r²SCAN+rVV10 run on P41212 SiO2(001) with a P42/mnm SnO2(100) overlayer finished: shortest interatomic distance across the interface = 1.67 angstrom, interface dipole (ID) = -3.63 eV
r2SCAN run on Sc2RhCu in Pmma finished: Bader volume averaged over Sc sites = 10.8 Å3, Bader volume averaged over Rh sites = 24.2 Å3, Bader volume averaged over Cu sites = 21.3 Å3
r²SCAN+rVV10 with HSE06 band edges run on Fd-3m La2Zr2O7(110) grown on Fd-3m Ca2Ta2O7(110) finished: valence band step from Ca2Ta2O7 to La2Zr2O7 = -1.46 eV, conduction band step from Ca2Ta2O7 to La2Zr2O7 = 0.373 eV
r²SCAN+rVV10 with HSE06 band edges run on SrLaSbTe in R3m, Mn on La's site (remark: further charges may be stable) finished: zero-phonon line for electron capture in charge state 0 = 0.76 eV, Franck–Condon relaxation energy on electron trapping by the 0 charge state = 0.37 eV, ⟨ħω⟩ (e⁻ capture, initial q = 0) = 11 meV, lower bound on the electron–phonon coupling strength (Huang–Rhys S) for electron capture at defect charge 0 = 32.2, configuration-coordinate crossing-point barrier for electron capture by the 0 charge state = 0.10 eV, PL band maximum ħω_max for radiative capture of a CBM electron in charge state 0 = 0.39 eV
vdW-DF3-opt2 run on B2 TiCo finished: net magnetization = 0.4 μB/atom
r2SCAN run on BaBiO3 in R3 finished: formation energy per atom = -1.9 eV atom⁻¹
r2SCAN run on post-perovskite MgGeO3, (010)-plane biaxial strain: -1% (remark: without LO-TO splitting) finished: highest phonon wavenumber at q = 0 (without LO–TO splitting) = 775 1/cm [experiment: unstrained MgGeO3 (R-3): highest zone-centre phonon = 722 cm⁻¹ (powder, Raman and infrared spectroscopy)]
r²SCAN+rVV10 run on Fm-3m KI(100) with a Fm-3m CoSi2(111) overlayer finished: shortest interatomic distance across the interface = 3.20 angstrom, interface dipole (ID) = 0.96 eV